Simulation summary

UO<sub>2</sub>(H<sub>2</sub>PO<sub>2</sub>)<sub>2</sub>·H<sub>2</sub>O in P2<sub>1</sub>/c, No. 14 | r2SCAN+rVV10 | mean Bader basin volume V<sub>Bader</sub> of U 14.3 Å^3 | mean Bader basin volume V<sub>Bader</sub> of H 7.0 Å^3 | mean Bader basin volume V<sub>Bader</sub> of P 4.9 Å^3 | mean Bader basin volume V<sub>Bader</sub> of O 16.8 Å^3
amorphous Si81Al13B6 oxide | r2SCAN+rVV10 (remark: a learned potential made the glass) | electronic contribution to the dielectric constant 2.15 | ε(0) 3.98
melt-quenched amorphous 96.9SiO<sub>2</sub>·3.1La<sub>2</sub>O<sub>3</sub> | HSE (remark: a learned potential made the glass) | computed band gap including tail states 6.173 eV
Pt(111) on Al2O3(01−12) (corundum structure) | r2SCAN+rVV10 (remark: this method failed a lab check: a work of adhesion's change between two substrates) | equilibrium wetting angle θ<sub>eq</sub> 104 °
Cs<sub>3</sub>SbS<sub>4</sub> in Pnma, No. 62 | r2SCAN+rVV10 | mean atomic volume 35.7 Å³ per atom; vs expt.: volume 36.21 Å³/atom (298 K, diffraction)
Ba2H3I in P-3m1 | r²SCAN | total magnetic moment per atom 0.00 μ_B/atom
ordered W<sub>0.5</sub>Mo<sub>0.5</sub>Se<sub>2</sub> in P-6m2, No. 187 | r2SCAN + SOC (remark: The undoped crystal's own electrons and holes change the coefficient by 10 μV/K or more up to 10¹⁸ per cm³ at 900 K, and the second set's often at heavier doping and lower temperature too. Those values hang on the gap, and on giving electrons and holes the same relaxation time. r2SCAN usually makes a gap too narrow. HSE06 gives these bands a gap of 1.30 eV) | intrinsic Seebeck coefficient at 600 K -162 μV/K | intrinsic Seebeck coefficient at 900 K -88 μV/K
AgGaSn in Imm2 | r²SCAN | plasma energy 5.69 eV | root-mean-square Fermi velocity 9.83 ×10⁵ m/s | ρλ 16.0 ×10⁻¹⁶ Ω m² | lowest plasma frequency ω<sub>p</sub> 5.24 eV | maximum Drude plasma frequency 6.38 eV | product of resistivity and electron mean free path along the most favourable axis 13.6 ×10⁻¹⁶ Ω m²
Sr<sub>2</sub>MgAg<sub>3</sub>Al<sub>4</sub> in P-4m2, No. 115 | r²SCAN | DOS at the Fermi level 0.51 per eV per atom
AgMg(110) in contact with Ti-ended Ti<sub>2</sub>SnC(0001) | r2SCAN+rVV10 | work of separation 3.12 J/m^2 | work of adhesion (capped at twice the metal surface energy) 2.18 J/m^2 | equilibrium wetting angle θ<sub>eq</sub> 0 ° | film–substrate separation 2.42 Å
HBO<sub>2</sub> in Cc, No. 9 | r²SCAN | electronic part of the relative permittivity (ε<sub>el</sub>) 2.69 | lowest zone-center optical phonon frequency 202 cm-1 | ω<sub>max</sub>(Γ) with LO–TO splitting 3372 cm-1
C<sub>14</sub>H<sub>16</sub>CoO<sub>9</sub> in P-1, No. 2 | r2SCAN+rVV10 | m*<sub>DOS</sub> (electrons) 9.9 m₀ | N<sub>C</sub> (300 K) 7.8e+20 cm^-3 | energy offset of the next same-spin conduction band 0.21 eV | DOS effective mass m*<sub>DOS</sub> (holes) 12 m₀ | effective density of states for holes at T = 300 K 1e+21 cm^-3 | spacing between the uppermost valence band and the next one of like spin 0.09 eV